DFT results

r2SCAN meta-GGA gives SrIrPdGa2 (P4/nmm) a mean Bader charge on strontium atoms of 1.42 e, a mean Bader charge on iridium atoms of -1.01 e, a mean Bader charge on palladium atoms of -1.03 e and a mean Bader charge on gallium atoms of 0.32 e. DFT (PBEsol) predicts that Sn2TaNbO7 (Cm) has a lowest optical phonon frequency at Γ (imaginary shown as negative) of 49.14 cm^-1, a mean high-frequency relative permittivity of 6.604 and a direction-averaged n(0) of 2.570. r2SCAN meta-GGA predicts that La3AlTiS7 (P63) has an effective density of states in the valence band at 300 K of 2.6e+20 cm⁻³, a splitting between the top valence band and the next same-spin band of 0.00 eV and an absolute energy difference between the majority- and minority-spin VBMs of 1.88 eV. r²SCAN+rVV10 shifted to the HSE06 gap predicts that C11H5F4NO (P-1) has a direct absorption onset at α = 1 μm⁻¹ of 3.47 eV, a calculated energy difference ΔE (absorption onset minus band gap) of 0.02 eV, a direct absorption onset at α = 10 μm⁻¹ of 3.52 eV, a direct optical absorption coefficient α at λ = 589 nm of 0.00 per μm and a photovoltaic efficiency limit of a 0.5 μm film from direct optical transitions of 1.4 %. DFT (PBEsol) predicts that Ta2Ti3N5 (P-6m2) (cell parameters taken from Ta2W3N5) (remark: doubtful: two programs disagree under PBEsol) has an average DOS within approximately ±0.2 eV of the Fermi level of 0.629 states/eV per atom. r2SCAN meta-GGA predicts that Pt2HfSi (Cmcm) has a 44 component of the elastic stiffness tensor in Voigt notation of 75.6 GPa, a 55 component of the elastic stiffness tensor in Voigt notation of 101 GPa and a 66 component of the elastic stiffness tensor in Voigt notation of 69.4 GPa. r2SCAN meta-GGA predicts that antiperovskite Sc3InB has a V_zz(Sc) of -10.0 ×10²¹ V/m², an asymmetry parameter of the electric field gradient at Sc of 0.00, a Sc quadrupolar coupling constant C_Q (absolute value) of 53.3 MHz, a highest Sc NQR frequency of 11.4 MHz, a V_zz(In) of 0.00 ×10²¹ V/m² and a V_zz(B) of 0.00 ×10²¹ V/m². r2SCAN meta-GGA gives La2Ir4CuP3 (P-4m2) an Ir–P nearest-neighbor distance of 2.31 angstrom, an Ir–Cu nearest-neighbor distance of 2.44 angstrom and a La–Ir nearest-neighbor distance of 3.13 angstrom. r2SCAN meta-GGA gives Cs3OCl (Pm-3m) an atomic volume of 37.7 Å³/atom. As measured, Cs3OCl (Pnma) has a volume of 34.30 Å³/atom (diffraction). r2SCAN meta-GGA predicts that Sr3MnN3 (P63/m) has a ρλ along the worst axis of 477 ×10⁻¹⁶ Ω m² and a current spin polarization of 100 %. r²SCAN+rVV10 shifted to the HSE06 gap predicts that Rb2KNpCl8 (P2/m) has a refractive index n at 3° from [100] (λ = 589 nm) of 1.65, an index of refraction along b at a wavelength of 589 nm of 1.67 and a refractive index at 589 nm nearly normal to the ab plane of 1.80. r2SCAN meta-GGA predicts that SrCF (C2/m) has a single-axis rms displacement u_rms (Sr, 0 K) of 0.042 angstrom, a single-axis rms displacement u_rms (C, 0 K) of 0.073 angstrom and a single-axis rms displacement u_rms (F, 0 K) of 0.065 angstrom.